## Ga5Ni2Hf (No. 139)
DFT-r2SCAN results
elastic constant (C11): 224 GPa
elastic constant (C12): 70.1 GPa
elastic constant (C13): 92.5 GPa
elastic constant (C33): 216 GPa
elastic constant (C44): 76.9 GPa
elastic constant (C66): 67.5 GPa

## ordered AlP0.8As0.2 (No. 82)
DFT-r2SCAN results
remark: doubtful
electron effective mass: 0.32 electron masses

## Ni3CaB2 (No. 191)
DFT-r2SCAN results
elastic constant (C11): 279 GPa
elastic constant (C12): 105 GPa
elastic constant (C13): 146 GPa
elastic constant (C33): 275 GPa
elastic constant (C44): 113 GPa

## V2Ru5Ge (Pbam)
DFT-r2SCAN results
computed band gap: 0.00 eV

## BiYO2S (No. 156)
r2SCAN+rVV10 results
electron effective mass: 0.57 electron masses

## Si (I-43m)
DFT-r2SCAN results
remark: signs depend on the cell's orientation
second-harmonic coefficient (d14): -19.1 pm/V

## Ga2Ti3N (No. 213)
DFT-r2SCAN results
remark: metallic, and in good metals electrons carry most of the heat
bulk over shear modulus: 1.56
longitudinal sound speed: 7.14 km/s
transverse sound speed: 4.19 km/s
mean sound speed: 4.65 km/s
Debye temperature: 584 K
minimum lattice thermal conductivity: 1.5 W/(m K)

## Zn(NH3)CO3 (No. 33), n-type conduction
HSE06 with spin–orbit coupling results
Seebeck coefficient at 900 K (doping 1e+18 per cm³): -576 μV/K
Seebeck coefficient at 900 K (doping 1e+19 per cm³): -378 μV/K
Seebeck coefficient at 900 K (doping 1e+20 per cm³): -190 μV/K

## Ru2Mg3La3 (No. 12)
DFT-r2SCAN results
states at the Fermi level: 0.82 per eV per atom

## ordered Sr0.5Ca1.5MnO4 (No. 99)
r2SCAN+U and HSE06 results
largest shear thickness coupling k2: 0.4 %
largest clamped film e31f: 0.39 C/m²
largest harvesting figure: 0.73 GPa

## L12 Fe3Ga (Pm-3m)
HISS results
density of states within about 0.2 eV of the Fermi level: 0.585 states/eV per atom
spin polarisation near the Fermi level: -61.14 %
largest spin moment on one atom: 3.060 μB
experiment: Fe3Ga (Fm-3m): ordered moment 2.5 μB (for Fe)

## NbW3 (No. 63)
DFT-PBEsol results
density of states within about 0.2 eV of the Fermi level: 0.356 states/eV per atom
shear modulus (Hill average): 134.3 GPa
Young's modulus (Hill average): 348.4 GPa
Poisson's ratio (Hill average): 0.297
longitudinal speed of sound in a polycrystal: 5.286 km/s
transverse speed of sound in a polycrystal: 2.840 km/s

## RhCs2Cl4F2 (No. 12)
r2SCAN+rVV10 results
energy above hull: 32 meV/atom
cohesive energy: 3.45 eV/atom
density: 3.79 g/cm³

## infinite-layer CuSrO2, uniaxially strained by +1.5% along [001]
DFT-r2SCAN results
lattice constant a: 3.899 Å
lattice constant c: 3.500 Å
density: 5.715 g/cm³
mean distance to the nearest neighbour: 2.117 Å
shortest distance from O to its first shell of neighbours: 1.950 Å
longest distance from O to its first shell of neighbours: 1.950 Å
experiment: unstrained CuSrO2 (Cmcm): density 5.32 g/cm³ (single crystal, X-ray density); unstrained CuSrO2 (P4/mmm): a = 3.926, c = 3.432 Å (powder)

## CrCaF5 (No. 71)
r2SCAN+U results
volume: 14.5 Å³ per atom
experiment: CrCaF5 (C2/c): volume 14.11 Å³/atom (diffraction)

## amorphous Si58Zn33Sr9 oxide
r2SCAN+rVV10 results
remark: a learned potential made the glass; this method failed its lab check; its conductivities tend to be low
Allen-Feldman thermal conductivity at 300 K: 0.639 W/(m K)
thermal diffusivity at 300 K: 0.321 mm²/s

## theta-Al2O3 (No. 12), vacancy on the O sublattice paired with interstitial H
DFT-r2SCAN results
remark: the atom fills the vacancy
metastable transition level above valence band (+1/0): 4.69 eV

## AuAs (No. 131)
DFT-r2SCAN results
bulk modulus: 86 GPa

## Zr2HfK2S6 (No. 12)
DFT-r2SCAN results
volume: 24.2 Å³ per atom

## VSc2O5 (No. 33)
r2SCAN+U results
hole mass (along c): 7.1 m_e
hole mass (along a): 8.1 m_e

## Ga6ZrMg (No. 123), neutral Mg-on-Ga antisite defect (site 1 of 2), periodic cell with 32 atoms
OFR2 results
density of states within about 0.4 eV of the Fermi level: 0.365 states/eV per atom

## ordered Sn2SiTe0.5Se0.5 (No. 187)
DFT-r2SCAN results
density: 6.113 g/cm³
mean distance to the nearest neighbour: 2.851 Å
lattice constant a: 4.075 Å
lattice constant c: 13.93 Å
mean distance from the Si site to its 6 nearest neighbours: 2.770 Å

## (110)-oriented PtCoFe2B2 surface (No. 42), 3.7 Å thick layer
DFT-PBEsol results
surface energy: 2.37 J/m²

## HgLiCsBr4 (No. 11)
r2SCAN+rVV10 results
computed least direct gap: 2.59 eV
computed band gap with spin-orbit coupling: 2.54 eV

## Mg2NiRuSb2 (Ibam)
DFT-r2SCAN results
quadrupole coupling size (Ni): 5.39 MHz
highest NQR line (Ni): 3.02 MHz
field gradient Vzz (Ru): 2.97 ×10²¹ V/m²
field gradient's asymmetry (Ru): 0.87
quadrupole coupling size (Ru): 33.1 MHz
highest NQR line (Ru): 8.93 MHz

## PbAgP (No. 160)
DFT-PBEsol results
volume: 28.8 Å³ per atom

## V2O3 (P-1)
r2SCAN+U results
hole mass (at 12° from c): 3.7 m_e
hole mass (at 27° from [1−1−1]): 6.4 m_e
hole mass (at 25° from [110]): 12 m_e

## Ag2La2O2TeSe (No. 99)
r2SCAN with spin–orbit coupling results
undoped conductivity over relaxation time (a, 900 K): 0.00052 ×10¹⁸ per Ω m s
undoped conductivity over relaxation time (c, 900 K): 0.00031 ×10¹⁸ per Ω m s

## MgHfN2 (I41/amd)
DFT-r2SCAN results
volume: 11.2 Å³ per atom

## Al2Pd2MgLi (No. 164)
DFT-r2SCAN results
mean Bader charge (Li): 0.83 e
mean Bader charge (Mg): 1.57 e
mean Bader charge (Pd): -2.50 e
mean Bader charge (Al): 1.29 e

## non-crystalline GeAsTeSe (atomic ratio Ge:As:Te:Se = 21:9:47.6:22.4)
DFT-HSE06 results
remark: a learned potential made the glass
computed gap without tail states: 1.477 eV

## NaTlTcCl6 (P-31c)
r2SCAN+rVV10 results
hole mass (in the ab plane): 3.0 m_e
hole mass (along c): 1.4 m_e